DFT results

* rhombohedral sodium hexafluoroarsenate (R-3, no. 148): hybrid DFT (HSE06) electronic permittivity 1.82, refractive index 1.35, birefringence 0.002, reflectance below the gap 0.022, electronic polarisability 5.55 Å³ per formula unit
* Mg2(BO3)F (Pnma, no. 62), (111) face, top layer half a layer of Mg2B2O6, then F, from the bulk band edges: DFT (r2SCAN) surface ionization energy 6.8 eV
* diamond-cubic germanium, substitutional carbon complexed with substitutional aluminum: hybrid DFT (HSE06) binding energy (positive if they attract) (Al_Ge(-1) + C_Ge(0) → Al_Ge–C_Ge(-1)) 0.64 eV
* CaCl2 (P42/mnm): WC volume 28 Å³/atom; vs expt.: CaCl2 (Pnnm): volume = 28.09 Å³/atom (diffraction)
* LiPa2Pt3 (C2/m, no. 12): DFT (r2SCAN) mean Bader charge (Li) 0.85 e, mean Bader charge (Pa) 1.79 e, mean Bader charge (Pt) -1.48 e
* CaLaFeTaO6 (Pc, no. 7): r2SCAN+U field gradient Vzz (Ca) -2.19 ×10²¹ V/m², field gradient's asymmetry (Ca) 0.24, quadrupole coupling size (Ca) 2.16 MHz, highest NQR line (Ca) 0.460 MHz, field gradient Vzz (La) -10.9 ×10²¹ V/m², field gradient's asymmetry (La) 0.43
* K2Mg3Cl8 (C2/m, no. 12): DFT (r2SCAN) r2SCAN gap without the coupling 5.84 eV
* CH5NO2 (Pc), at 2 GPa: rVV10 (remark: without LO-TO splitting) highest zone-center phonon frequency 3168 cm-1
* Ga0.633Mo0.367As (F-43m, no. 216), substitutionally disordered alloy: DFT (r2SCAN) (remark: The cell didn't keep the structure that is given, since its atoms moved up to 1.0 Å from their sites, so its values are those of a distorted form) volume 22 Å³/atom
* Ti3Ni2Si4 (C2/m, no. 12): DFT (r2SCAN) bulk modulus 165 GPa
* Y3MgIn2 (P4/mmm): DFT (r2SCAN) absorption of a small sphere in water (400 to 700 nm) 16 μm²/μm³, absorption of a small sphere in water (700 to 1350 nm) 3.4 μm²/μm³
* Cu2SiTe4 (P-42m, no. 111): r2SCAN+rVV10 permittivity at 633 nm (ε1) 2.6, permittivity at 633 nm (ε2) 3.6
* ZnBi2TiO6 (R3, no. 146): TM volume 13 Å³/atom
* RuRh4 (R-3m, no. 166): PET-OMat-S (machine-learned potential) volume 14 Å³/atom
* V2O3(SeO4)2 (C2/c, no. 15), fluorine-for-oxygen substitution, crystallographic site 8f, atomic coordinates (0.15, 0.12, 0.91): DD-RSH-CAM transition level above valence band (+1/0) 1.58 eV, transition level below conduction band (+1/0) 3.87 eV
* Nb5VSn2 (P-4m2, no. 115): r2SCAN + spin-orbit coupling magnetic anisotropy constant -0.25 MJ/m³, magnetic anisotropy energy -0.23 meV per magnetic atom